Simulation summary

CaLa₂S₂F₄ [I4/mmm] by r2SCAN → F 2p electron count per atom (filled states) 5.6, fluorine 2p band centre (filled states only, valence band top at zero) -4.91 eV
4H-tin diselenide, (0001) face, Se-terminated, with Sn beneath, from the bulk band edges by r2SCAN+rVV10 → surface electron affinity χ 5.5 eV; vs experiment: SnSe2 (P-3m1): surface electron affinity 5.18 eV (n-type)
MnNiZn2 [Fm-3m] by r2SCAN → volume-specific absorption cross-section σ_abs/V of a small sphere in H₂O (400–700 nm) 20 μm²/μm³, volume-specific absorption cross-section σ_abs/V of a small sphere in H₂O (700–1350 nm) 8.3 μm²/μm³
SbSe2 [Cmc21] by HSE06, with r2SCAN's spin-orbit correction → computed absorber band gap in the cell 0.73 eV
Sc3Au2In3 [P-62m] by r2SCAN → ρλ along the worst axis 25.3 ×10⁻¹⁶ Ω m²
magnesium tantalum molybdenum oxide Mg₂TaMoO₆ [P2₁/m] by r2SCAN+U → Ta 5d electron count per atom (filled states) 2.4, tantalum 5d band centre (filled states only, valence band top at zero) -5.56 eV, Mo 4d electron count per atom (filled states) 4.1, molybdenum 4d band centre (filled states only, valence band top at zero) -2.68 eV, O 2p electron count per atom (filled states) 5.1, oxygen 2p band centre (filled states only, valence band top at zero) -4.01 eV
A15 V₃Ir, point defect Ru_Ir, substitution level 1/8 by HSE06 → D(E) averaged from about 0.4 eV below to about 0.4 eV above EF 0.388 states/eV per atom
Li4Cl3Br [Pm-3m] by PET-OMat-S (machine-learned potential) → lowest optical phonon frequency at Γ (imaginary shown as negative) 92.86 cm^-1
cesium neptunium vanadium bromide CsNpVBr₆ [P312], recoil-free γ-ray resonance absorption by neptunium-237 by r2SCAN → Np Mössbauer shift δ (w.r.t. NpAl₂) 28 mm/s
BaFeMo2O8 [C2/m] by r2SCAN+U → computed band-gap energy 1.9 eV
Ge in place of Si at the interface of ZrSi(001) on Si(111), 1.95×10¹⁴ per cm² by HSE06 (remark: an idealized interface; the same calculation in r2SCAN failed its lab check) → Schottky barrier height change for electrons relative to the clean interface -0.01 eV
strontium zirconium tin oxide Sr₂ZrSnO₆ [P2₁/c] by r2SCAN → V/N 14 Å3/atom
barium scandium uranium oxide Ba₄ScU₃O₁₂ [C2/m] by HSE06 → largest magnitude of the magnetisation integrated over one U-centred atomic sphere 1.64 μB
hafnium(IV) nitride (Hf₃N₄) [C2/c] by r2SCAN → shear modulus μ 113 GPa, elastic modulus (E) 287 GPa
ordered Mg₀.₈Cd₀.₂Se [P3m1], point defect Na_Cd by the study of a defect (r2SCAN+rVV10, against HSE06's band edges, with one trapped carrier's self-interaction removed) → ΔEf of the defect at midgap under optimal growth conditions for its formation 0.39 eV
lanthanum gold gallium antimonide La₂Au₄Ga₃Sb [P-4m2] by HSE06 → D(E) averaged from about 0.4 eV below to about 0.4 eV above EF 0.406 states/eV per atom
Zr3Sn [Cmcm] by r2SCAN → V/N 22 Å3/atom; vs experiment: Zr3Sn (Pm-3n): volume 22.31 Å³/atom (diffraction)
Sc₃AsTe₃ [P2₁/m], neutral point defect Va_Sc (next to 1 As and 5 Te), periodic cell with 28 atoms by MS-PBEl → D(E) averaged from about 0.4 eV below to about 0.4 eV above EF 0.328 states/eV per atom
intermetallic Mg₃Au₃Ga₈ [Immm] by r2SCAN → ρλ along the worst axis 26.9 ×10⁻¹⁶ Ω m²
gallium arsenide (GaAs), (N_As + Liᵢ) complex by HSE06 (remark: the host may rearrange around N_As–Li_i(-1)) → binding energy for n-type limit, EF = Ec (positive = bound) 0.10 eV
palladium uranium sulfide Pd₂US₄ [I4₁/a] by r2SCAN → B0 98 GPa
thallium protactinium tin sulfide Tl₃PaSn₂S₆ [C2/m] by r2SCAN+rVV10 → closest Pa–S contact distance 2.65 Å, closest Sn–S contact distance 2.85 Å, closest Tl–S contact distance 3.15 Å
Fm-3m BaF2(111) on I4/mmm BaO2(001) by r2SCAN+rVV10 → ideal work of separation 0.595 J m-2, shortest interatomic distance across the interface 2.69 Å, interface dipole Δ -0.0102 eV
intermetallic Hf₃Ti₂In₄ [C2/m] by r2SCAN → In 5p electron count per atom (filled states) 2.4, barycentre of the filled part of the In 5p band referenced to the Fermi energy -3.00 eV
Nb3VMo4 [Pmmm] by r2SCAN → width of the hyperbolic frequency range 0.00 eV, average interband ε₂ between 800 and 2500 nm 38
nickel cobalt oxide Ni₂Co₃O₈ [P-1] by r2SCAN+U → magnetic moment 0.0 μB per atom
calcium copper oxide CaCu₂O₂ [I4₁/amd], free holes by HSE06 + SOC → absolute Seebeck coefficient S(T = 300 K) at doping level N = 1e+18 cm⁻³ 657 μV/K, absolute Seebeck coefficient S(T = 300 K) at doping level N = 1e+19 cm⁻³ 459 μV/K, absolute Seebeck coefficient S(T = 300 K) at doping level N = 1e+20 cm⁻³ 268 μV/K, absolute Seebeck coefficient S(T = 300 K) at doping level N = 1e+21 cm⁻³ 117 μV/K
cesium lanthanum actinium sulfide Cs₃La₂AcS₆ [C2/m] by r2SCAN+rVV10 → mh at 6° to [100] 1.6 mₑ, hole eff. mass (b direction) 1.7 mₑ, effective hole mass along a direction tilted 6° from the normal to the a–b plane 2.3 mₑ
intermetallic Ni₆IrCu [P4/mmm] by r2SCAN → magnetic moment 0.6 μB per atom
L21 VNi₂Ga, (110) face, thickness t = 8.1 Å by r2SCAN → D(E) averaged from about 0.2 eV below to about 0.2 eV above EF 0.898 states/eV per atom
TiMn2 [P63/mmc] by LDA → spin moment per Ti atom 0.00 μB, spin moment per Mn atom 0.00 μB
Ti₂ON₂ [P1] by r2SCAN → convex hull distance ΔE_hull 63 meV/atom, atomisation energy per atom 6.49 eV per atom, mass density 4.43 g/cm^3